{"formula": "SrPbH₆", "sg": "R3̄", "xc": "PET-MAD-S 1.6 (machine-learned potential)", "incompressibility [GPa]": 33}
{"formula": "Ni8RhTe8", "sg": "Fm-3m", "xc": "r2SCAN meta-GGA", "⟨V_Bader⟩(Ni) [Å³]": 13.9, "⟨V_Bader⟩(Rh) [Å³]": 18.2, "⟨V_Bader⟩(Te) [Å³]": 27.4}
{"formula": "SrY₄Se₆", "sg": "Cmcm", "xc": "r2SCAN+rVV10", "Y 4d orbital occupancy per atom": 2.0, "Se 4p orbital occupancy per atom": 4.8, "band center ε_4p − E_F of occupied Se states [eV]": -4.27}
{"formula": "LiLa2WO6", "sg": "P21/c", "xc": "r2SCAN+U", "formation enthalpy [eV atom⁻¹]": -3.09}
{"formula": "Zr5Al2C3", "sg": "R-3m", "xc": "r2SCAN meta-GGA", "phonon energy at which the cumulative resistivity at 77 K reaches 50% of its total [meV]": 10}
{"formula": "MgZnSeS", "sg": "P3m1", "xc": "r2SCAN meta-GGA", "main component V_zz of the EFG tensor at Mg [×10²¹ V/m²]": 0.53, "(V_xx − V_yy)/V_zz at the Mg site": 0.00, "magnitude of the Mg quadrupole coupling constant [MHz]": 2.56, "highest nuclear quadrupole resonance frequency of magnesium [MHz]": 0.769, "main component V_zz of the EFG tensor at Zn [×10²¹ V/m²]": -0.91, "(V_xx − V_yy)/V_zz at the Zn site": 0.00}
{"formula": "Y₂Sc₂O", "sg": "P4/mmm", "case": "at 8 GPa", "xc": "r2SCAN meta-GGA", "mean atomic volume [Å³ per atom]": 19.9}
{"formula": "Cu₃V₄Te₈", "sg": "R3m", "xc": "r2SCAN meta-GGA", "absolute local spin moment on Te including SOC [μB]": 0.10, "total spin magnetic moment with spin-orbit coupling [μB per formula unit]": 8.12}
{"formula": "magnesium hydroxyfluoride", "sg": "Pnma", "xc": "r2SCAN meta-GGA", "mean Bader charge on magnesium atoms [e]": 1.78, "mean Bader charge on oxygen atoms [e]": -1.46, "mean Bader charge on hydrogen atoms [e]": 0.59, "mean Bader charge on fluorine atoms [e]": -0.91}
{"formula": "YScAg₄", "sg": "Cmmm", "xc": "r2SCAN meta-GGA", "ħω_p (intraband, unscreened) [eV]": 4.09, "minimum Drude plasma frequency over polarization directions [eV]": 3.85, "lowest plasmon excitation energy [eV]": 10.65, "solar absorptance of an opaque sample [%]": 48, "daylight transmission at 10 nm thickness [%]": 28, "spectral extent of optical hyperbolicity [eV]": 0.00}
{"formula": "zinc-blende indium bismuthide", "xc": "r2SCAN meta-GGA", "mean atomic volume [Å³ per atom]": 38.5, "experiment": "InBi (P4/nmm): volume 29.88 Å³/atom (diffraction)"}
{"formula": "CdZnTeSe", "sg": "Cc", "xc": "HSE06 with spin–orbit coupling", "intrinsic Seebeck coefficient at 900 K with DOS scattering [uV/K]": -900}
{"formula": "SrAlGeH", "sg": "P3m1", "xc": "r2SCAN meta-GGA", "electron Fröhlich coupling constant": 0.509, "polaronic binding energy of a conduction electron [meV]": 20, "Frohlich coupling strength for holes": 0.544, "binding energy E_pol of a hole polaron [meV]": 22, "effective LO phonon energy ħω_LO [meV]": 40}
{"formula": "boron nitride", "sg": "Fmm2", "xc": "r2SCAN+rVV10", "magnitude of the N quadrupole coupling constant [MHz]": 0.105, "highest nuclear quadrupole resonance frequency of nitrogen [MHz]": 0.080}
{"formula": "Sb2Se3", "sg": "P-3c1", "xc": "r2SCAN+D4", "formation enthalpy [eV atom⁻¹]": -0.26, "experiment": "Sb2Se3 (orthorhombic, Pnma): formation enthalpy -127.6 kJ/mol (298 K)"}
{"formula": "BaSiP₂", "sg": "I4̄2d", "case": "(110) surface plane", "xc": "r2SCAN meta-GGA", "E_surf [J/m²]": 0.53}
{"formula": "La₃Ge", "sg": "I4/mmm", "xc": "DFT (PBEsol)", "incompressibility [GPa]": 48}
{"formula": "Fe6CoPt", "sg": "R-3m", "xc": "r2SCAN meta-GGA", "real part ε_1 of the complex permittivity for 633 nm light": -4.1, "imaginary part of the dielectric constant at a wavelength of 633 nm": 20}
{"formula": "RhCu7", "sg": "Fm-3m", "case": "neutral Cu vacancy (next to 10 Cu and 2 Rh), 32-atom cell", "xc": "r2SCAN meta-GGA", "average DOS within approximately ±0.4 eV of the Fermi level [states/eV per atom]": 0.484}
{"formula": "anti-PbCl2-type caesium selenide", "case": "at 300 K", "xc": "r2SCAN+rVV10", "median mean free path (MFP) of heat-conducting phonons [nm]": 4.5, "median speed of heat-carrying phonons [km/s]": 1.1, "median τ_ph (heat carriers) [ps]": 4.1}
{"formula": "Rb₂NaTlF₆", "sg": "Fm3̄m", "case": "neutral Tl on the Rb site (Tl_{Rb}), 40-atom cell", "xc": "WC", "calculated max. energy gap near E_F [eV]": 3.635, "calculated HOMO-LUMO gap [eV]": 3.635}
{"formula": "diamond(110) contacted by Ta₅Si₃", "xc": "r2SCAN with HSE06 band edges", "remark": "this method failed its lab check", "n-type barrier height [eV]": 4.16, "p-type barrier height [eV]": 1.14}
{"formula": "HfTa₅Ru₆", "sg": "Cmmm", "xc": "r2SCAN meta-GGA", "ρλ figure of merit along the worst transport axis [×10⁻¹⁶ Ω m²]": 15.2}
{"formula": "Sr₃In₅", "sg": "Cmcm", "case": "neutral Sr monovacancy (V_{Sr}), site 4c at 0 0.13 0.25, Sr-rich", "xc": "r2SCAN meta-GGA", "energy of formation with atoms fixed at their unrelaxed positions [eV]": 2.47}